Computed values

r2SCAN+rVV10 with HSE06 band edges run on W(110) on AlF3(11−20) finished: electron barrier = 3.05 eV
r2SCAN meta-GGA run on MgIrCuZn (space group Pmmm, No. 47) finished: states at the Fermi level = 0.25 per eV per atom
DFT (PBEsol) run on InB3As4 (space group R3m, No. 160), at 10 GPa finished: lowest optical phonon at the zone centre (negative if imaginary) = 28.59 cm⁻¹
r2SCAN+SOC run on SnSO4 (stannous sulfate) (space group Pnma, No. 62), electron transport finished: Seebeck coefficient at 600 K (doping 1e+18 per cm³) = -653 μV/K, Seebeck coefficient at 600 K (doping 1e+19 per cm³) = -455 μV/K, Seebeck coefficient at 600 K (doping 1e+20 per cm³) = -262 μV/K, Seebeck coefficient at 600 K (doping 1e+21 per cm³) = -108 μV/K
r2SCAN meta-GGA run on FeNiAl2 (space group Fm-3m, No. 225) (remark: metallic, and in good metals electrons carry most of the heat) finished: bulk over shear modulus = 1.41, longitudinal sound speed = 7.02 km/s, transverse sound speed = 4.24 km/s, mean sound speed = 4.68 km/s, Debye temperature = 612 K, minimum lattice thermal conductivity = 1.7 W/(m K)
DFT-LDA run on ZrMoS4 (space group Pm, No. 6) finished: volume = 18.3 Å³/atom
HSE06 hybrid DFT run on Cs2ZnVS4 (space group Fddd) finished: calculated band gap = 2.16 eV
r2SCAN meta-GGA run on CsRb2Au3 (space group P4/mmm, No. 123) finished: electrons per atom (filled shells, Cs 5p) = 6.0, band centre from the valence band top (filled shells, Cs 5p) = -9.06 eV, electrons per atom (filled shells, Rb 4p) = 6.0, band centre from the valence band top (filled shells, Rb 4p) = -11.48 eV, electrons per atom (filled shells, Au 5d) = 9.9, band centre from the valence band top (filled shells, Au 5d) = -2.63 eV
r2SCAN+rVV10 run on Mg10(CN2)9Br2 (space group P-3m1) finished: barrier to sliding = 0.85 meV/Å²
r2SCAN meta-GGA run on eta-W3Fe3N, dilute oxygen replacing nitrogen (remark: with a chemical potential of -0.96 eV for the replaced atom) finished: heat of solution from its element = -1.24 eV
rVV10 run on In2Ga2Se3Te (space group Cm, No. 8), +2% biaxial strain in the (100) plane finished: lowest optical phonon at the zone centre (negative if imaginary) = 40.46 cm⁻¹
r2SCAN meta-GGA run on YZrMn17 (space group P1, No. 1) finished: nearest neighbours (Mn–Mn) = 2.49 Å, nearest neighbours (Zr–Mn) = 3.01 Å, nearest neighbours (Y–Mn) = 3.09 Å
r2SCAN meta-GGA run on SrAgSi2 (space group Cmcm, No. 63) finished: interband ε2 (3 eV) = 12, interband ε2 (5 eV) = 7.4
rVV10 run on C14H16N2O6 (space group P-1), at 8 GPa (remark: doubtful: the cell isn't fully relaxed; without LO-TO splitting) finished: top optical phonon = 3550 cm-1
r2SCAN+rVV10 run on NbSe2Br2 (space group C2/m), at 600 K finished: median speed (heat carriers along the worst direction) = 1.2 km/s, median lifetime (heat carriers along the worst direction) = 21 ps
r2SCAN with HSE06 band edges run on TiFeRhAl (space group F-43m, No. 216), boron replacing aluminum, in the growth that favours it most finished: formation energy with Fermi level at valence band top (charge 0) = 3.17 eV
r2SCAN meta-GGA run on La3In5 (110) (space group Cmcm, No. 63), top layer In, then In and 2 La finished: outer atoms move out from slab middle (In) = -0.09 Å
r2SCAN meta-GGA run on Zr2Se (space group P4/nmm) finished: shear modulus = 46.3 GPa, Young's modulus = 119 GPa, Poisson ratio = 0.28, density = 6.70 g/cm³, hydrostatic bulk modulus = 87.7 GPa, universal anisotropy index = 1.0
r2SCAN+rVV10 run on Ba2NiRhBi4 (space group Amm2) finished: electrons per atom (filled shells, Ba 5p) = 6.0, band centre from the Fermi level (filled shells, Ba 5p) = -13.91 eV, electrons per atom (filled shells, Ni 3d) = 9.0, band centre from the Fermi level (filled shells, Ni 3d) = -1.58 eV, electrons per atom (filled shells, Rh 4d) = 8.6, band centre from the Fermi level (filled shells, Rh 4d) = -2.24 eV
r2SCAN meta-GGA run on CsAlS2 (space group C2/c, No. 15) finished: lowest optical phonon at the zone centre (negative if imaginary) = 38.11 cm⁻¹, mean electronic relative permittivity = 3.254, long-wavelength refractive index (mean over directions) = 1.804
HSE06 hybrid DFT run on U3Si (triuranium silicide) (space group I4/mmm, No. 139) finished: calculated band gap = 0.00 eV; vs experiment: U3Si (I4/mcm): band gap = 0 eV (metallic, no gap)
optB86b-vdW run on Rb2PtO2 (space group Immm, No. 71) finished: calculated band gap = 1.41 eV
HSE06 hybrid DFT run on SrSbTeO6 (space group P-31c, No. 163) finished: sizes of the largest moments within atomic spheres (Te) = 0.14 μB, sizes of the largest moments within atomic spheres (O) = 0.11 μB
a Pourbaix diagram (r2SCAN+rVV10, with tabulated energies of ions and oxides) run on CaSc7In8Te16 (space group C2/m, No. 12), pH: 7 finished: driving force to decompose in water at pH 7 and 0 V = 0.67 eV per atom, share of its atoms other than O and H that dissolve or leave as gas at pH 7 and 0 V = 3 %, volume of the solids with oxygen that it turns into at pH 7 and 0 V, over its own = 0.2
HSE06 hybrid DFT run on Zn11P6S2 (space group I-43m, No. 217) finished: calculated band gap = 1.58 eV
HSE06 hybrid DFT run on zinc-blende GaAs (space group F-43m), Mg on Ga's site next to interstitial Li finished: binding energy (positive if they attract) (Mg_Ga(-1) + Li_i(+1) → Mg_Ga–Li_i(0)) = 0.36 eV
r2SCAN meta-GGA run on Re3As7 (space group Im-3m) finished: bulk modulus = 173 GPa
r2SCAN+rVV10 run on BaMnS2 (space group Cmcm), (100) surface, ending in BaMnS2 over BaMnS2 finished: outer atoms move out from slab middle (Mn) = -0.57 Å, outer atoms move out from slab middle (S) = 0.09 Å, outer atoms move out from slab middle (Ba) = -0.14 Å
r2SCAN meta-GGA run on CaAl2Se2S2 (space group Cccm, No. 66) finished: bulk modulus = 41 GPa
r2SCAN meta-GGA run on BaScS2 (space group R-3m, No. 166) finished: shear modulus = 43 GPa, Young's modulus = 107 GPa
r2SCAN meta-GGA run on NbV2In (space group P4/mmm, No. 123) finished: quadrupole coupling size (V) = 2.77 MHz, highest NQR line (V) = 0.594 MHz, field gradient Vzz (In) = -9.88 ×10²¹ V/m², field gradient's asymmetry (In) = 0.00, quadrupole coupling size (In) = 184 MHz, highest NQR line (In) = 30.7 MHz
HSE06 hybrid DFT run on BaSrAg2Au2Sn2Se8 (space group P2, No. 3) finished: shortest distance from Se to its first shell of neighbours = 2.444 Å, longest distance from Se to its first shell of neighbours = 2.562 Å